Computed values

Crystal	Space group	Case	Theory	Volume [A^3/atom]	measured
C₁₄H₁₅BrN₂O	P2₁	-	r2SCAN+rVV10	9.8	-
Sn2Ta2O7	C2/m	+3% biaxial strain in the (001) plane	PET-OMat-S (machine-learned potential)	14.8	unstrained Sn2Ta2O7 (Fd-3m): volume 13.08 Å³/atom (diffraction)